First-principles data

According to PBEsol, LiAgGa2Te4 (space group I-4) has a volume per atom of 29.5 Å³ per atom.
According to HSE06, monoclinic MgPa2O6 (magnesium protactinium oxide) (space group C2/c, no. 15) has a volume per atom of 12.2 Å³ per atom.
According to PBE, LaNiO2 (space group P4/mmm) has a volume per atom of 13.3 Å³ per atom.
According to PBEsol, monoclinic MgAgAlSe3 (magnesium silver aluminum selenide) (space group Cm, no. 8) has a volume per atom of 24.9 Å³ per atom.
According to r2SCAN, hexagonal intermetallic BaGa3 (space group P63/mmc, no. 194) has a volume per atom of 26.1 Å³ per atom.
According to PET-OMat-S+D3(BJ) (machine-learned potential), monoclinic C20H14S2 (space group P21/c, no. 14) (at 2 GPa) (remark: doubtful: it relaxed to a cell whose proportions differ from the given one's by over 8%) has a volume per atom of 8.8 Å³ per atom. In the lab, C20H14S2 (P21/c) at ambient pressure shows a volume of 10.11 Å³/atom (93 K, diffraction).
According to r2SCAN, NaScGe2O6 pyroxene has a volume per atom of 12.4 Å³ per atom. As measured, it has a volume of 12.38 Å³/atom (293 K, diffraction).
At the r2SCAN level, rhombohedral Ba3P2Te6 (space group R-3c, no. 167) shows a volume per atom of 39.6 Å³ per atom.
At the r2SCAN level, orthorhombic Ag2ZnSiSe3S (space group Pmn21, no. 31) shows a volume per atom of 23.3 Å³ per atom.
At the r2SCAN level, tetragonal intermetallic Ba2Au3In4Ga (space group P-4m2, no. 115) shows a volume per atom of 26.4 Å³ per atom.
At the TM level, aluminum antimonide (AlSb) shows a volume per atom of 29.0 Å³ per atom. Measurements on it find a volume of 28.86 Å³/atom (diffraction).
At the r2SCAN level, orthorhombic intermetallic Ba3AuIn (space group Fmmm, no. 69) shows a volume per atom of 38.3 Å³ per atom.
According to r2SCAN+U, monoclinic SrV4O8 (strontium vanadium oxide) (space group C2/m, no. 12) has a volume per atom of 13.6 Å³ per atom.
At the r2SCAN level, tetragonal beryllium tungstate (BeWO4) (space group I41/amd, no. 141) shows a volume per atom of 9.0 Å³ per atom.
At the GAM level, rhombohedral intermetallic NbMo6 (space group R-3m, no. 166) shows a volume per atom of 16.0 Å³ per atom.
According to MS1, ScSb (space group P63/mmc) (started as wurtzite) has a volume per atom of 31.8 Å³ per atom. When ScSb (Fm-3m) is measured, the volume is 25.05 Å³/atom (diffraction).